DFT results

Task: estimate the HSE result for the (Y$_{Zr}$ + Cl$_{O}$) complex in monoclinic ZrO$_{2}$ (P2$_{1}$/c) (remark: the host may rearrange around Cl_O(+3); the host may rearrange around Y_Zr(+1)).
Answer: E$_{bind}$ (positive if bound) for Cl$_{O}^{•••}$ + Y$_{Zr}^{•}$ ⇌ (Cl$_{O}$-Y$_{Zr}$)$^{••••}$ 0.75 eV

Task: estimate the HSE06 + spin-orbit coupling result for holes in Ag$_{2}$SiS$_{3}$ (Cmc2$_{1}$).
Answer: (PF/τ)_max (300 K) 7.1 ×10¹⁰ W/(m K² s), (PF/τ)_max (600 K) 17 ×10¹⁰ W/(m K² s) and (PF/τ)_max (900 K) 30 ×10¹⁰ W/(m K² s)

Task: estimate the r2SCAN+rVV10 result for NaBi3Se5 (C2/m).
Answer: bulk modulus B 38 GPa

Q: What does r²SCAN give for Ca$_{2}$YAu$_{2}$ (P4/mbm) (remark: metallic, and in good metals electrons carry most of the heat)?
A: The K/G is 2.46, the speed of longitudinal sound waves is 3.46 km s⁻¹, the speed of sound (transverse waves) is 1.78 km s⁻¹, the Debye velocity is 1.99 km s⁻¹, the Debye temp. is 199 K and the κ$_{ph}$,min is 0.44 W/mK.

Task: estimate the r²SCAN result for Sc$_{8}$PdAu$_{2}$ (C2/m).
Answer: V$_{zz}$ at the Pd nucleus 3.38 ×10²¹ V/m², η$_{Q}$(Pd) 0.97, Pd quadrupolar coupling constant C$_{Q}$ (absolute value) 53.9 MHz and highest Pd NQR frequency 14.3 MHz

Q: What does r²SCAN give for a (001) slab of Ni$_{2}$PtSi$_{6}$ (C2/c) (spin-restricted)?
A: The work function φ is 4.59 eV.

Task: estimate the r2SCAN+D3(BJ) result for TiS$_{2}$O$_{6}$ (P$\bar{3}$m1) (in the unit cell of ZrS$_{2}$O$_{6}$).
Answer: strong-absorption onset (α = 10 μm⁻¹) 2.650 eV, R(589 nm) 17.66 %, refractive index n (λ = 589 nm) 2.447, extinction coefficient k at 589 nm 0.077, refractive index n (λ = 193 nm) 1.340 and extinction coefficient k at 193 nm 0.172

Task: estimate the PBEsol+SOC result for Mg3WNi12 (P4/mmm).
Answer: density of electronic states g(E) within roughly 0.4 eV on either side of the Fermi level 0.991 states/eV per atom, largest local spin magnetic moment μ$_{spin}$ 0.405 μB and largest magnitude of the atomic orbital moment μ$_{L}$ 0.039 μB

Q: What does r²SCAN give for zinc hopping between interstitial positions in zinc-blende CdTe (+2 charge state)?
A: The migration barrier in all three dimensions is 0.73 eV.

Q: What does r²SCAN give for CrCu$_{5}$Ga$_{2}$ (P4/mmm)?
A: The N(E$_{F}$) is 0.28 per eV per atom.

Q: What does r2SCAN with HSE06's shift give for a-Te$_{46}$Ge$_{40}$Sb$_{14}$ (remark: a learned potential made the glass; this method failed a lab check: Tauc gap, between like materials)?
A: The computed Tauc optical gap is 0.460 eV.

Q: What does r2SCAN with HSE06 band edges give for Yb on Na's site in monoclinic NaSbS2 (C2/c) (in the growth that favours it most) (remark: further charges may be stable)?
A: The formation energy for E$_{F}$ in the middle of the band gap is 0.59 eV.

Q: What does r2SCAN+rVV10 with HSE06 band edges give for P4/mmm CoPt(001) on Cmc21 SrBi2Ta2O9(100) (remark: this method failed a lab check: a barrier's change between two metals on one substrate)?
A: The Schottky barrier Φ$_{n}$ is 0.80 eV and the Schottky barrier Φ$_{p}$ is 2.93 eV.

Q: What does r2SCAN, against HSE06's band edges give for interstitial Cu in FeGeSi30 (P1)?
A: The E$_{C}$ − E$_{D}$ is 0.39 eV and the ionisation energy of the defect's deepest level with respect to the closer band edge is 0.39 eV.

Q: What does r²SCAN give for PuSe$_{2}$ (P4/nmm)?
A: The volume-normalized absorption cross section of a small nanosphere in water (400–700 nm) is 23 μm²/μm³ and the volume-normalized absorption cross section of a small nanosphere in water (700–1350 nm) is 7.2 μm²/μm³.

Q: What does MS0 give for Li$_{3}$SiF$_{7}$ (Cm)?
A: The computed direct band gap is 7.925 eV.

Task: estimate the r2SCAN with HSE06 band edges result for the point defect O$_{As}$ in B$_{2}$AsP (P$\bar{4}$m2).
Answer: photoluminescence linewidth at 300 K for recombination of a valence-band hole with the defect in charge state -1 0.31 eV

Task: estimate the GGA-PBEsol result for AuHgF$_{5}$ (C2/m).
Answer: density of electronic states g(E) within roughly 0.2 eV on either side of the Fermi level 0.453 states/eV per atom

In experiments on AgCrSe2 (R3m), the Curie-Weiss temperature is 75 K (from the magnetic susceptibility, on a single crystal).
Q: What does r²SCAN give for AgCrSe2 (R3m)?
A: The T$_{N}$ is 84 K, the mean-field ordering temperature is 224 K, the paramagnetic Curie temperature θ$_{p}$ is 224 K and the magnon band width is 62 meV.

Task: estimate the r2SCAN with HSE06 band edges result for SrSi$_{7}$P$_{10}$ (P1).
Answer: p-type doping limit above the VBM 0.40 eV and n-type doping limit below the CBM -0.51 eV

Q: What does r²SCAN give for Rb$_{3}$VO$_{3}$S (P2$_{1}$/m)?
A: The splitting of the top two valence bands is 0.00 eV.

Task: estimate the r²SCAN result for MgAs$_{2}$O$_{6}$ (P$\bar{3}$1m).
Answer: vibrational Helmholtz energy A$_{vib}$ at 50 K 85 meV per atom, vibrational Helmholtz energy A$_{vib}$ at 100 K 84 meV per atom, vibrational Helmholtz energy A$_{vib}$ at 200 K 79 meV per atom, vibrational Helmholtz energy A$_{vib}$ at 298 K 69 meV per atom, vibrational Helmholtz energy A$_{vib}$ at 600 K 4 meV per atom and vibrational Helmholtz energy A$_{vib}$ at 1000 K -135 meV per atom

Task: estimate the GGA-PBEsol result for In2O3 (C2/m) (remark: doubtful).
Answer: static dielectric constant ε$_{0}$ 17.4

Q: What does r2SCAN+rVV10 give for Ba$_{6}$TeS$_{4}$ (Cmcm)?
A: The mean onsite force constant of the barium atoms is 65 N/m, the mean onsite force constant of the tellurium atoms is 47 N/m and the mean onsite force constant of the sulfur atoms is 64 N/m.